DFT results

| compound | symmetry | system | expt. | method | remark | result |
|---|---|---|---|---|---|---|
| 4H-Ag | P63/mmc | started as P63/mmc | - | DFT-PBE | doubtful | avg. Fermi velocity vF 13.79 10⁵ m/s |
| B2 cobalt aluminide | - | +2.25% uniaxial strain along [110], other dimensions held | - | BLYP | doubtful | avg. Fermi velocity vF 2.697 10⁵ m/s |
| cubic rhenium trioxide | Pm-3m, #221 | -2.25% uniaxial strain along [110], other dimensions held | ReO3 (Pm-3m): plasma energy = 5.5 eV (by Drude analysis of optical data, on a bulk sample) | DFT-PBEsol | - | avg. Fermi velocity vF 8.929 10⁵ m/s; free-carrier plasma energy averaged over all directions 5.946 eV; ρ0λ averaged over transport directions 12.71 10⁻¹⁶ Ω m²; ΔE vs. the undeformed cell 9.167 meV atom⁻¹; tension-positive uniaxial stress -10.17 GPa |
| D022 vanadium trialuminide | - | -0.8% uniaxial strain along [110] | - | DFT-PBEsol | - | avg. Fermi velocity vF 2.155 10⁵ m/s; ΔE vs. the undeformed cell 0.877 meV atom⁻¹; tension-positive uniaxial stress -2.487 GPa |
| B2 PdCu | Pm-3m | - | - | DFT-r2SCAN | - | avg. Fermi velocity vF 4.071 10⁵ m/s; free-carrier plasma energy averaged over all directions 5.977 eV; ρ0λ averaged over transport directions 9.816 10⁻¹⁶ Ω m² |
| PtCuAl2 | P3m1 | - | - | DFT-r2SCAN | doubtful | avg. Fermi velocity vF 7.445 10⁵ m/s; ρ0λ averaged over transport directions 10.71 10⁻¹⁶ Ω m²; product of resistivity and electron mean free path in the ab plane 11.20 10⁻¹⁶ Ω m²; ρλ figure of merit for c-axis transport 9.859 10⁻¹⁶ Ω m² |
| hcp hafnium | - | - | - | DFT-PBE | doubtful | avg. Fermi velocity vF 3.776 10⁵ m/s |
| Al3Ag | P4/mmm, #123 | - | - | r2SCAN+SOC | doubtful | avg. Fermi velocity vF 9.884 10⁵ m/s |
| AlPt | Pm-3m, #221 | on the lattice of ScPt | - | revPBE | doubtful | avg. Fermi velocity vF 9.207 10⁵ m/s |
| BaCdSn2 | Amm2, #38 | - | - | LAK | doubtful | avg. Fermi velocity vF 6.506 10⁵ m/s |
| AgCuIn2 | P3m1, #156 | - | - | DFT-PBEsol | doubtful | avg. Fermi velocity vF 9.427 10⁵ m/s |
| RbIn | Fd-3m, #227 | - | - | LDA (VWN) | - | avg. Fermi velocity vF 4.316 10⁵ m/s |
| barium monogermanide | Cmcm, #63 | - | - | DFT-PBE | doubtful | avg. Fermi velocity vF 3.455 10⁵ m/s |
| AuCu3-type YIn3 | Pm-3m, #221 | at 6 GPa | - | DFT (LDA) | doubtful | avg. Fermi velocity vF 6.861 10⁵ m/s |
| hexagonal NiSe | P63/mmc | - | - | DFT-r2SCAN | doubtful | avg. Fermi velocity vF 4.261 10⁵ m/s |
| Pt2CuAl | I-4m2, #119 | - | - | AM05 | doubtful | avg. Fermi velocity vF 6.599 10⁵ m/s |
| CaTl | Pm-3m, #221 | on the lattice of CaHg | - | WC | doubtful | avg. Fermi velocity vF 9.514 10⁵ m/s |
| hcp rhenium | P63/mmc, #194 | at 2.5 GPa | - | DFT-PBEsol | doubtful | avg. Fermi velocity vF 5.210 10⁵ m/s |